crystal  symmetry  system  experimental value  functional  remark  result
CsLiSO4  Pnma  electrons  -  HSE06 + SOC  -  thermopower at 600 K for a doping level of 1e+18 cm⁻³ -495 μV/K; thermopower at 600 K for a doping level of 1e+19 cm⁻³ -299 μV/K; thermopower at 600 K for a doping level of 1e+20 cm⁻³ -126 μV/K
MgZnS₂  Pmn2₁, no. 31  -  -  r2SCAN  -  average electron effective mass 0.26 m0
C18H14F4I2N4  C2/m  -  -  r²SCAN+rVV10  -  distance between the nearest carbon and hydrogen atoms 1.08 angstrom; distance between the nearest carbon and fluorine atoms 1.34 angstrom; distance between the nearest carbon and nitrogen atoms 1.34 angstrom; nearest-neighbour C–C distance 1.39 angstrom; distance between the nearest carbon and iodine atoms 2.08 angstrom
La₂CuSbS₅  Ima2, no. 46  -  band gap = 2.06 eV  HSE06  -  theoretical bandgap 2.39 eV
Hg₂SnSe₄  I4̄, no. 82  -  -  r²SCAN+rVV10  -  cV(298 K) 0.202 J/g·K
GaVF4  C2/c  -  -  HSE06  -  theoretical Eg (direct) 2.56 eV
Ga7P2As2Sb3  R3m  -  -  PBEsol  -  minimum optical phonon frequency ω_min at the Γ point (imaginary modes negative) 29.92 cm⁻¹
CaYAlO4  I4mm  -  -  r2SCAN  signs depend on the cell's orientation  linear EO (Pockels) coefficient r33 -2.80 pm/V; linear EO (Pockels) coefficient r13 0.67 pm/V; linear EO (Pockels) coefficient r51 -0.41 pm/V